DFT results

formula; space group; system; functional; remark; result; observed
tetragonal scheelite VBiO₄; I4₁/a, No. 88; -; r²SCAN+rVV10; -; E_f -2.17 eV per atom; -
hexagonal intermetallic Ti₃Cu₂In₃; P-62m, No. 189; -; SevenNet-l3i5 (machine-learned potential); -; E_f -0.15 eV per atom; -
ZnGa2VO6; C2/c; (11-1) surface, ending in ZnO over Ga; r²SCAN+U; -; "Δz of surface O (positive away from the slab center) -0.06 Å; Δz of surface Zn (positive away from the slab center) -0.43 Å"; -
Cs2SeI4; I4/mmm; -; HISS; -; lowest q = 0 optical phonon frequency ν_opt (minus sign if imaginary) 18.36 cm⁻¹; -
Ba2Pb; C2/m; -; hybrid DFT (HSE06); -; theoretical band gap 0.00 eV; -
monoclinic strontium yttrium telluride (SrY₂Te₄); P2/m, No. 10; -; DFT (PBEsol); -; theoretical band gap 0.51 eV; -
orthorhombic mercury cadmium oxide (HgCd₃O₄); Pmmm, No. 47; -; PET-OMat-S (machine-learned potential); -; maximum phonon frequency at Γ (simulation cell) 394.6 cm⁻¹; -
V2ZnAl; P4/mmm; -; DFT (r2SCAN); -; "minimum Al–Al interatomic distance 2.67 Å; minimum V–V interatomic distance 2.67 Å; minimum Zn–Zn interatomic distance 2.67 Å"; -
tetragonal intermetallic Hf₄NiPt; I422, No. 97; -; DFT (r2SCAN); -; "width of the hyperbolic frequency range 0.00 eV; average interband contribution to Im(ε) in the 800–2500 nm range 63"; -
tetragonal Cs₄TeHI; I4mm, No. 107; (100)-oriented surface, 8.5 Å thick; WC; -; surface ionization potential 2.02 eV; -
orthorhombic CeCsSiS₄; Pnma, No. 62; -; r²SCAN+rVV10; -; "Cs 5p electron count per atom (filled states) 6.0; VBM-referenced center of mass of the occupied Cs 5p partial DOS -8.84 eV; Ce 5d electron count per atom (filled states) 1.7; Ce 4f electron count per atom (filled states) 1.2; VBM-referenced center of mass of the occupied Ce 4f partial DOS -0.34 eV; Si 3p electron count per atom (filled states) 2.2"; -
orthorhombic barium tin oxide (BaSn₂O₃); Imma, No. 74; conduction electrons; HSE06 with spin–orbit coupling; -; "absolute Seebeck coefficient S(T = 300 K) at doping level N = 1e+18 cm⁻³ -465 μV/K; absolute Seebeck coefficient S(T = 300 K) at doping level N = 1e+19 cm⁻³ -270 μV/K; absolute Seebeck coefficient S(T = 300 K) at doping level N = 1e+20 cm⁻³ -100 μV/K; absolute Seebeck coefficient S(T = 300 K) at doping level N = 1e+21 cm⁻³ -25 μV/K"; -
orthorhombic lithium yttrium vanadium oxide (LiYVO₄); Cmcm, No. 63; -; DFT (r2SCAN); -; net spin moment 0.00 μB per atom; -
NiAs-type AlAs; P6₃/mmc, No. 194; -; GFN1-xTB (tight binding); "doubtful: it relaxed to a cell whose proportions differ from the given one's by over 8%; without LO-TO splitting"; highest Γ-point phonon frequency 282 cm⁻¹; AlAs (zinc blende, F-43m): highest zone-centre phonon 363 cm⁻¹ (Raman)
Li9Fe3O2F14; P-1; -; r²SCAN+U; -; "Fe 3d electron count per atom (filled states) 5.6; VBM-referenced center of mass of the occupied Fe 3d partial DOS -6.13 eV; O 2p electron count per atom (filled states) 5.2; VBM-referenced center of mass of the occupied O 2p partial DOS -1.70 eV; F 2p electron count per atom (filled states) 5.8; VBM-referenced center of mass of the occupied F 2p partial DOS -3.89 eV"; -
ThZr5Ni2; P21/m; -; DFT (r2SCAN); -; compression modulus 98 GPa; -
orthorhombic C₁₂H₁₂CdO₆; C222₁, No. 20; -; r²SCAN+rVV10; -; "shear modulus of elasticity 5.8 GPa; elastic modulus 15.7 GPa; Poisson's ratio 0.35; crystallographic density Dx 2.06 g cm⁻³; bulk modulus (K) 15.2 GPa; universal elastic anisotropy (AU) 5.0"; -
tetragonal Na₁₆Rb₇CsSb₈Se₃₂; I-42m, No. 121; -; HSEsol; -; E_f -0.88 eV per atom; -
triclinic bismuth cobalt palladium oxide (Bi₂CoPd₃O₈); P-1, No. 2; -; r²SCAN+U; -; electronic density of states at the Fermi level N(EF) 0.20 per eV per atom; -
monoclinic nickel chromium sulfide (NiCr₁₁S₁₆); C2/m, No. 12; -; DFT (r2SCAN); -; "spontaneous magnetization 0.25 T; spin polarisation P(EF) 100 %"; -
hexagonal ZrSrSi₃O₉; P-6c2, No. 188; T = 600 K; DFT (r2SCAN); -; "phonon frequency at which cumulative κ_lat reaches 50% of the total 57 cm⁻¹; phonon frequency at which cumulative κ_lat reaches 90% of the total 390 cm⁻¹"; -
tetragonal barium zinc gallium silicide (BaZn₂GaSi); I4mm, No. 107; -; DFT (r2SCAN); -; "ε2 at 0.5 eV excluding the intraband (Drude) term 43; ε2 at 0.75 eV excluding the intraband (Drude) term 23; ε2 at 1 eV excluding the intraband (Drude) term 14; ε2 at 1.25 eV excluding the intraband (Drude) term 14; ε2 at 1.5 eV excluding the intraband (Drude) term 16; ε2 at 2 eV excluding the intraband (Drude) term 17"; -
Mg16Hf15CrB64; P6/mmm; -; DFT (r2SCAN); the magnetic order is undecided; "largest local moment 1.93 Bohr magnetons; spontaneous magnetization 0.02 T; abs(P(EF)) 5 %"; -
orthorhombic K₂SiAs₂; Ibam, No. 72; -; PBEsol+D3; -; electron effective mass m* 0.77 m0; -
MgHg2Se3; Imm2; Li on Hg's site; r²SCAN+rVV10 with HSE06 band edges; -; "E(0/-1) - E_VBM 0.03 eV; E_CBM - E(0/-1) 0.94 eV"; -
Sr2GeS4; Pnma; -; hybrid DFT (HSE06); -; theoretical band gap 3.31 eV; -
orthorhombic Ag₂SF; Imma, No. 74; -; DFT (r2SCAN); -; "Ag 4d partial density of states at the Fermi level per eV per Ag atom 0.26; S 3p partial density of states at the Fermi level per eV per S atom 0.81; F 2p partial density of states at the Fermi level per eV per F atom 0.079"; -
monoclinic intermetallic Sr₂AgZn₂; C2/m, No. 12; -; DFT (r2SCAN); -; "C44 15.4 GPa; C55 14.6 GPa; C66 15.1 GPa; C15 -5.7 GPa; C25 -3.0 GPa; C35 -6.8 GPa"; -
PbO (100)/Li₂O (111) interface; -; -; r²SCAN+rVV10; -; "ideal work of separation (W_sep) 0.283 J m-2; minimum atom–atom distance between film and substrate 2.89 Å; interface dipole Δ 0.357 eV"; -
RuAl(110) on MoSi-ended Mo3Si(001) (A15 structure); -; -; r²SCAN+rVV10; -; "separation work 4.33 J m-2; W_adh (upper limit 2 × metal surface energy) 4.33 J m-2; wetting angle θ 53 degrees; equilibrium interface separation deq 2.10 Å"; -
a-Fe–Ta–B–P (70 at.% Fe, 5 at.% Ta, 18 at.% B and 7 at.% P); -; -; DFT (r2SCAN); a learned potential made the glass; mass density ρm 7.95 g cm⁻³; -
monoclinic hafnium vanadium selenide (HfV₂Se₆); C2/m, No. 12; -; r²SCAN+rVV10; -; "nearest-neighbour V–Se distance 2.44 Å; nearest-neighbour Hf–Se distance 2.62 Å"; -